DFT results

Co2Ni3 (I4/mmm) was studied in PBEsol+DMFT, where its Sommerfeld coefficient γ equals 104.30 mJ/(mol K²).
Within PBEsol+DMFT, ZrCo7 (Fm-3m) is found to have a Sommerfeld coefficient γ of 73.976 mJ/(mol K²).
Within PBEsol+DMFT, TiPdZnAl (F-43m) is found to have a Sommerfeld coefficient γ of 5.020 mJ/(mol K²).
hexagonal palladium monotelluride (PdTe) was studied in PBEsol+DMFT, where its Sommerfeld coefficient γ equals 2.736 mJ/(mol K²). When it is measured, the Sommerfeld coefficient is 6.3 mJ/(mol K²) (below 10 K, from the heat capacity, on a polycrystal).
Within PBEsol+DMFT, Co2PtNi3 (Amm2) is found to have a Sommerfeld coefficient γ of 132.24 mJ/(mol K²).
Within PBEsol+DMFT, V4C2SSe (P-6m2) is found to have a Sommerfeld coefficient γ of 16.568 mJ/(mol K²).
MgRh2Ga (Fm-3m) was studied in PBEsol+DMFT, where its Sommerfeld coefficient γ equals 3.016 mJ/(mol K²).
Within PBEsol+DMFT, La3Rh2PtSn3 (P-62m) is found to have a Sommerfeld coefficient γ of 15.327 mJ/(mol K²).